DFT results

r2SCAN meta-GGA run on HfPdGa2 [Pnma], (112) surface finished: workfunction = 4.49 eV
r2SCAN meta-GGA run on Cr5Rh [P4/mmm], (110) surface, 8.0 Å film (remark: doubtful) finished: workfunction = 4.16 eV
r2SCAN meta-GGA run on MnTa₄S₈ [P6₃/mmc], (0001) face, Mn termination above 4 S finished: workfunction = 3.17 eV
r2SCAN meta-GGA run on Fe3NiAl4 [P4/mmm], (001) surface, ending in Fe over Al, Fe, Al and Ni finished: workfunction = 4.43 eV
r2SCAN meta-GGA run on γ′-Fe₃PtN, (110) face, 2 Fe termination above FePtN finished: workfunction = 3.87 eV
r2SCAN meta-GGA run on face-centered cubic Tm, (331) face finished: workfunction = 3.15 eV [experiment: Tm (P63/mmc): work function = 3.1 eV (polycrystal, experimental value quoted from Rare Earth Metals and Alloys)]
r2SCAN meta-GGA run on BaIrGe₃ [I4mm], (001) face, Ir termination above 2 Ge finished: workfunction = 5.08 eV
r2SCAN meta-GGA run on CaCu5-type LaCu5 [P6/mmm], (0001) surface, ending in LaCu2 over 3 Cu finished: workfunction = 3.14 eV
r2SCAN meta-GGA run on MgPd₂Sn₂ [P3̄m1], (011̄1) face finished: workfunction = 4.24 eV
r2SCAN meta-GGA run on MgGaN [P4/nmm], (001) face, Ga termination above N finished: workfunction = 5.22 eV
TASK run on RhPt₃ [P4/mmm], (110) face, 7.8 Å thick layer finished: workfunction = 5.26 eV
r²SCAN+SOC run on Mg3HfAu4 [P4/mmm], (110) surface, 6.9 Å film finished: workfunction = 3.99 eV